Simulation summary

crystal  theory  remark  result  experimental value
amorphous Si25.9B8.9Al2.2O52.3N10.7  r2SCAN+rVV10  a learned potential made the glass; the cells have voids  P-wave velocity VP 6.47 km/s; vT 3.78 km/s  -
amorphous Si16.8Y10.2Al9.4B2.7O48.7N12.2  r2SCAN+rVV10  a learned potential made the glass  P-wave velocity VP 6.51 km/s; vT 3.56 km/s  -
rocksalt sodium bromide  vdW-DF3-opt2  -  compressional wave velocity vp 3.51 km/s; transverse speed of sound 2.02 km/s; Debye temperature 223 K  longitudinal speed of sound 3.33 km/s (NaCl structure, polycrystal, derived from elastic constants and density, VRH average), transverse speed of sound 1.89 km/s (at 298 K), Debye temperature 224 K (NaCl structure, 298 K, from elastic constants)
joegoldsteinite (manganese thiochromite)  BLYP  -  compressional wave velocity vp 5.80 km/s; transverse speed of sound 3.20 km/s; Debye temperature 395 K  -